DFT results

C₈H₄N₂S₂ in P2₁/c (2 GPa) was studied in HSE06+D3(BJ), where its calculated band gap equals 3.58 eV.
Sc2Ir3Si4 in Cmce was studied in r²SCAN, where its states at the Fermi level per eV per atom of its element (Sc 3d) equals 0.57, its states at the Fermi level per eV per atom of its element (Ir 5d) equals 0.36 and its states at the Fermi level per eV per atom of its element (Si 3p) equals 0.22.
Within r²SCAN, Fe₄Pd₁₅Sn in P4/mmm is found to have an electrons per atom (filled shells, Sn 5p) of 2.4 and a band centre from the Fermi level (filled shells, Sn 5p) of -4.31 eV.
Ca2Si3O8 in C2/m was studied in r²SCAN, where its volume equals 10.4 Å³/atom.
Within HSE06, a P–Ti defect pair (P_S–Ti_Mo) in molybdenite (moly disulfide) in P6₃/mmc (remark: P_S–Ti_Mo(-3) may not be converged) is found to have a transition level above valence band (-2/-3) of 1.24 eV and a transition level below conduction band (-2/-3) of 0.20 eV.
Within r²SCAN, La₂Ni₂Zn(0 1 1) surface in Immm (terminated by La over Ni) is found to have a surface energy of 0.82 J/m2.
Ba₂Sc₂(B₂O₅)(BO₃)₂ in C2/c was studied in r²SCAN, where its strongest infrared line equals 1307 cm-1, its strongest infrared line's intensity equals 3536 km/mol, its total infrared intensity equals 18817 km/mol and its highest polar longitudinal frequency equals 1437 cm-1.
Within GGA-PBEsol, ZnZr in P4/nmm is found to have a phonon-limited resistivity at 300 K of 31.5 μΩ cm.
Within r²SCAN, Bi₂Cu₂O₂SeS in P4mm is found to have a largest Pockels coefficient of 4.65 pm/V, a largest n3r of 163 pm/V and a largest n3r over the permittivity along the field of 4.34 pm/V.
Ba₀.₅Sr₀.₅HfO₃/BiInO₃ (substrate: BaZrO₃(001)) was studied in a dielectric-dependent hybrid with spin–orbit coupling, where its hole barrier from the first layer into the second equals -0.909 eV, its calculated first layer's gap equals 5.913 eV and its calculated second layer's gap equals 3.269 eV.
Within r2SCAN shifted to the HSE06 gap, Ba₃Lu₄O₉ in R32 is found to have an onset of direct absorption at 1 per μm of 4.79 eV, a calculated onset above band gap of 0.09 eV, an onset of direct absorption at 10 per μm of 5.07 eV, a direct absorption at 589 nm of 0.00 per μm and an efficiency of an ideal solar cell 0.5 μm thick by direct absorption of 0.0 %.
HfSn₃S₆Se₂ in P3m1 was studied in SOGGA, where its hole mass (harmonic mean over directions) equals 0.496 m_e.
Within r²SCAN, MgAgAu₂ in I4/mmm is found to have a colour CIELAB (L*) of 90, a colour CIELAB (a*) of -2, a colour CIELAB (b*) of 1 and a colour CIELAB (C*) of 2.
TiIrCu in I4mm was studied in r²SCAN, where its density equals 12.09 g/cm³, its mean distance to the nearest neighbour equals 2.613 Å, its lattice constant a equals 3.174 Å, its lattice constant c equals 8.282 Å and its mean distance from the Ir site to its 10 nearest neighbours equals 2.659 Å.
The (011) surface of SrYAgTe3 in Cmcm (ending in Ag over Te, from the bulk band edges) was studied in HSE06, where its surface electron affinity equals 4.01 eV.
Zn₅CdSiO₈ in Immm was studied in GGA-PBEsol, where its volume equals 10.6 Å³/atom.
Within r2SCAN+rVV10, PaHCl in R3̄m is found to have an electrons per atom (filled shells, Pa 6d) of 2.8, a band centre from the Fermi level (filled shells, Pa 6d) of -3.25 eV, an electrons per atom (filled shells, Pa 5f) of 1.6, a band centre from the Fermi level (filled shells, Pa 5f) of -1.23 eV, an electrons per atom (filled shells, H 1s) of 0.9 and a band centre from the Fermi level (filled shells, H 1s) of -5.20 eV.
Within r2SCAN+U, BaYCuFeO5 in I4/mmm is found to have a shear modulus of 69 GPa and a Young's modulus of 177 GPa.
LaY₄Mg in P4/mmm was studied in r²SCAN, where its wavelength (dip in reflectance) equals 570 nm and its reflectance (dip in reflectance) equals 53 %.
The (100) surface of V8N in P42/mnm (8.6 Å film) was studied in HSE06, where its work function equals 4.81 eV.
Ba₃ScZr₂O₉ in P3̄m1 was studied in r²SCAN, where its states at the Fermi level per eV per atom of its element (Ba 5d) equals 0.034, its states at the Fermi level per eV per atom of its element (Sc 3d) equals 0.007, its states at the Fermi level per eV per atom of its element (Zr 4d) equals 0.007 and its states at the Fermi level per eV per atom of its element (O 2p) equals 0.57.
MoTe in P6₃/m was studied in r2SCAN+rVV10, where its density equals 6.83 g/cm³, its energy above competing phases equals 14 meV/atom, its cohesive energy equals 4.49 eV/atom and its states at Fermi level equals 0.43 per eV per atom.
Within r2SCAN with spin–orbit coupling, alpha-stannous selenide in Pnma (remark: The undoped crystal's own electrons and holes change the coefficient by 10 μV/K or more up to 10¹⁸ per cm³ at 900 K, and the second set's often at heavier doping and lower temperature too. Those values hang on the gap, and on giving electrons and holes the same relaxation time. r2SCAN usually makes a gap too narrow. HSE06 gives these bands a gap of 1.01 eV) is found to have a undoped Seebeck coefficient (600 K) of -236 μV/K and a undoped Seebeck coefficient (900 K) of -227 μV/K.
Within PET-OMat-S+D3(BJ) (machine-learned potential), LiMgTeI in R3m is found to have a lowest optical phonon at the zone centre (negative if imaginary) of 19.88 cm⁻¹, a mean lattice thermal conductivity at 300 K of 2.303 W/(m K), a lattice thermal conductivity across the c axis at 300 K of 2.599 W/(m K), a lattice thermal conductivity along the c axis at 300 K of 1.712 W/(m K) and a mean lattice thermal conductivity at 300 K with a single isotope of each element of 2.318 W/(m K).
Within HSE06, a boron–nitrogen divacancy (V_B–V_N) in hexagonal boron nitride (remark: v_B can rearrange into a lower defect) is found to have a binding energy (positive if they attract) (v_B(-1) + v_N(+1) → v_B–v_N(0)) of 4.68 eV and a binding energy (positive if they attract) (v_B(-1) + v_N(0) → v_B–v_N(-1)) of 5.98 eV.
C₁₀H₁₀Cl₂CdN₆O₂ in P1̄ (+2.4% (001) biaxial strain) was studied in rVV10, where its energy relative to the unstrained cell equals 1.227 meV/atom and its mean in-plane stress, positive in tension equals 0.738 GPa.
Hf₆NiAl₂ in P6̄2m was studied in r²SCAN, where its colour CIELAB (L*) equals 78, its colour CIELAB (a*) equals -1, its colour CIELAB (b*) equals 0.00 and its colour CIELAB (C*) equals 1.
Ba₂Ag in P3̄m1 was studied in r²SCAN (remark: without LO-TO splitting), where its highest zone-center phonon frequency equals 89 cm-1.
In the lab, InN (P63mc) shows a volume of 15.39 Å³/atom (diffraction). Within GGA-PBE, wurtzite InN in P63mc is found to have a volume of 16.1 Å³/atom.
KNd₂NbO₆ in C2/m was studied in r²SCAN, where its bulk modulus equals 109 GPa.
Within HSE06+D3, titanium(II) bromide in P3̄m1 is found to have a calculated band gap of 2.38 eV.
Within GGA-PBEsol, ordered ZnGe₀.₅Si₀.₅N₂ in I4̄ is found to have a lowest optical phonon at the zone centre (negative if imaginary) of 172.2 cm⁻¹, a mean electronic relative permittivity of 5.637, a long-wavelength refractive index (mean over directions) of 2.374 and a birefringence (extraordinary less ordinary index) of -0.007.